When BaPd5Sb4 (I-4) is calculated with DFT-PBEsol, the energy of formation is -0.53 eV per atom.
We ran DFT-r2SCAN on Mo2Zr (P63/mmc) and found that its energy of formation is -0.10 eV per atom. When Mo2Zr (Fd-3m) is measured, the formation enthalpy is -17.4 kJ/mol (powder, high-temperature direct synthesis calorimetry).
We ran DFT-PBEsol on Ba2GeO4 (Ama2) and found that its energy of formation is -2.54 eV per atom.
We ran PET-MAD-S 1.6 (machine-learned potential) on In3MgBa2 (Cm) and found that its energy of formation is -0.57 eV per atom.
When C15 Laves phase V2Ta is calculated with SCAN, the energy of formation is -0.09 eV per atom.
We ran DFT-HSE06 on W2GeSi3 (P4mm) and found that its energy of formation is -0.25 eV per atom.
When Nb3V3Al2 (I4mm) is calculated with PET-OMat-S (machine-learned potential), the energy of formation is -0.12 eV per atom.
When FeY4Cl4 (C2/c) is calculated with r2SCAN+rVV10, the energy of formation is -1.62 eV per atom.
When Ba4AsO (Cm) is calculated with r2SCAN+rVV10, the energy of formation is -1.44 eV per atom.
We ran DFT-r2SCAN on TlNa (P63/mmc) and found that its energy of formation is -0.12 eV per atom. In experiments on TlNa (Fd-3m), the formation enthalpy is -37.65 kJ/mol (quoted from Kubaschewski).
We ran DFT-r2SCAN on Mn5ON4 (Immm) and found that its energy of formation is -0.83 eV per atom.
When GaIn3S6 (R3) is calculated with DFT (LDA) (remark: doubtful: it includes the strain energy of another functional's geometry), the energy of formation is -0.65 eV per atom.
When TiMn3Co8Si4 (Pm-3m) is calculated with DFT-r2SCAN, the energy of formation is -0.54 eV per atom.
When Zn2PdTi3 (Pmmm) is calculated with DFT-r2SCAN, the energy of formation is -0.35 eV per atom.
We ran DFT-r2SCAN on Ru2Bi2O7 pyrochlore and found that its energy of formation is -1.23 eV per atom.
When CaBaTe4 (P4/nbm) is calculated with r2SCAN+rVV10, the energy of formation is -1.33 eV per atom.
When gamma′-Ni3Ti is calculated with SevenNet-0 (machine-learned potential), the energy of formation is -0.48 eV per atom. Experiment gives Ni3Ti (P63/mmc) a formation enthalpy of -140.16 kJ/mol, or -0.36317 eV/atom (298 K).
We ran BLYP on MnGeAs2 (I-42d) and found that its energy of formation is -0.03 eV per atom.
We ran DFT-r2SCAN on NbYON2 (Pmc21) and found that its energy of formation is -2.10 eV per atom.
When In2HgCdF10 (P-1) is calculated with SG4 (remark: doubtful: it includes the strain energy of another functional's geometry), the energy of formation is -2.07 eV per atom.
We ran r2SCAN+rVV10 on BaPtAgSb2 (P4/nmm) and found that its energy of formation is -0.80 eV per atom.
When InCuMg6 (I4/mmm) is calculated with DFT-r2SCAN, the energy of formation is -0.01 eV per atom.
When PbRbCl3 (I4/mcm) is calculated with SG4, the energy of formation is -1.43 eV per atom.
When Ba2SbH (P4/nmm) is calculated with r2SCAN+rVV10, the energy of formation is -1.12 eV per atom.
We ran DFT-PBEsol on Al3AgPtCo (I4/mmm) and found that its energy of formation is -0.53 eV per atom.
We ran DFT-r2SCAN on Nb3S4 (P63/m) and found that its energy of formation is -1.30 eV per atom.
We ran DFT-r2SCAN on W3Te5O (Cm) (remark: doubtful: it includes the strain energy of another functional's geometry) and found that its energy of formation is -0.30 eV per atom.
When Al2Cu3Sc (P63/mmc) is calculated with DFT-r2SCAN, the energy of formation is -0.37 eV per atom.
When InZn2HfLi2 (I4/mmm) is calculated with DFT-PBEsol, the energy of formation is -0.18 eV per atom.
When ZnCu2K3F9 (P-3m1) is calculated with DFT-r2SCAN, the energy of formation is -2.52 eV per atom.
We ran DFT-HSE06 on Co4CuTa (F-43m) and found that its energy of formation is -0.02 eV per atom.
When PdNb3 (Cmmm) is calculated with DFT-r2SCAN, the energy of formation is -0.17 eV per atom.